First-principles data

Q: What does PET-OMat-S (machine-learned potential) give for SnGe2Te3 (space group P-3m1) (+3% uniaxial strain along [11-20])?
A: The V/N is 29.2 A^3/atom.

Task: estimate the r²SCAN result for W2V2Ba6O17 (space group R-3m).
Answer: V/N 15.0 A^3/atom

Task: estimate the r2SCAN+rVV10 result for La4O4Se3 (space group Amm2).
Answer: V/N 20.9 A^3/atom
As measured, it has a volume of 21.02 Å³/atom (298 K, diffraction).

Task: estimate the r²SCAN result for Ba2Fr2SbAs (space group Pmma).
Answer: V/N 50.5 A^3/atom

Task: estimate the r²SCAN result for Tl3AsO4 (space group P63).
Answer: V/N 21.5 A^3/atom

Q: What does r²SCAN give for ZnLiF3 (space group R3c)?
A: The V/N is 10.2 A^3/atom.

Task: estimate the rSCAN result for InBP2 (space group P-4m2).
Answer: V/N 17.8 A^3/atom

Task: estimate the r²SCAN result for HfCd3 (space group I4/mmm).
Answer: V/N 21.0 A^3/atom

Q: What does r²SCAN give for Mn3KO6 (space group P21/m)?
A: The V/N is 14.0 A^3/atom.

Task: estimate the r²SCAN result for LaNi6Si2 (space group Cmcm).
Answer: V/N 14.0 A^3/atom

Q: What does PET-OMAD-S (machine-learned potential) give for fluorite-type BaF2?
A: The V/N is 19.5 A^3/atom.
When BaF2 (Fm-3m) is measured, the volume is 19.86 Å³/atom (diffraction).

Task: estimate the r²SCAN result for LaScSi2O7 (space group C2) (+0.8% biaxial strain in the (010) plane).
Answer: V/N 12.9 A^3/atom

Q: What does r²SCAN give for VLuH4 (space group P4/mmm)?
A: The V/N is 8.4 A^3/atom.

Task: estimate the r2SCAN+rVV10 result for MgNaAs (space group P4/nmm).
Answer: V/N 22.6 A^3/atom
As measured, it has a volume of 23.26 Å³/atom (diffraction).

Task: estimate the r²SCAN result for Ta2LiNaN4 (space group R-3m).
Answer: V/N 11.1 A^3/atom

Q: What does PBE+D3 give for Lu (space group P63/mmc) (at 1 GPa)?
A: The V/N is 27.2 A^3/atom.
Experiment gives Lu (P63/mmc) at ambient pressure a volume of 29.69 Å³/atom (diffraction).

Q: What does r2SCAN+rVV10 give for BiGaMgTe (space group Pmm2)?
A: The V/N is 32.5 A^3/atom.

Task: estimate the SCAN result for ZnCdS2 (space group P-4m2) (-1.2% (001) biaxial strain).
Answer: V/N 21.8 A^3/atom

Task: estimate the r²SCAN result for NdNi4Tl (space group F-43m).
Answer: V/N 15.1 A^3/atom

Q: What does optB88-vdW give for B2 RuHf (space group Pm-3m)?
A: The V/N is 16.9 A^3/atom.
When it is measured, the volume is 16.90 Å³/atom (diffraction).

Q: What does r²SCAN give for PtF2 (space group Pbca)?
A: The V/N is 13.3 A^3/atom.

Q: What does PBE give for Ti4La3O12 (space group Im-3)?
A: The V/N is 12.7 A^3/atom.

Task: estimate the r²SCAN result for Nb (space group Im-3m).
Answer: V/N 18.0 A^3/atom
Experiment gives it a volume of 18.56 Å³/atom (diffraction).

Task: estimate the r²SCAN result for AlLaO3 (space group I4/mcm).
Answer: V/N 10.9 A^3/atom
Measurements on AlLaO3 (Pm-3m) find a volume of 11.11 Å³/atom (diffraction).

Task: estimate the PBE result for Os2Ba3O9 (space group R3m).
Answer: V/N 15.2 A^3/atom

Q: What does PBEsol give for zinc-blende GaP (space group F-43m) (-0.75% (001) biaxial strain)?
A: The V/N is 19.9 A^3/atom.
When unstrained GaP (F-43m) is measured, the volume is 20.24 Å³/atom (diffraction).

Q: What does r2SCAN+rVV10 give for NbS3 (space group P21/m)?
A: The V/N is 18.6 A^3/atom.

Task: estimate the GFN1-xTB (tight binding) result for SnGe3 (space group P-4m2).
Answer: V/N 26.1 A^3/atom

Q: What does r2SCAN+rVV10 give for SnTa3RbSb4 (space group P6/mmm)?
A: The V/N is 29.0 A^3/atom.

Task: estimate the r2SCAN+rVV10 result for Sn6SiO8 (space group F-43m).
Answer: V/N 18.1 A^3/atom
When Sn6SiO8 (P63mc) is measured, the volume is 18.77 Å³/atom (diffraction).

Task: estimate the r2SCAN+U result for TiUCaO6 (space group P4/nmm) (spin-unpolarized).
Answer: V/N 14.2 A^3/atom

Q: What does r2SCAN+rVV10 give for Ag2Te3S (space group P-3m1)?
A: The V/N is 24.3 A^3/atom.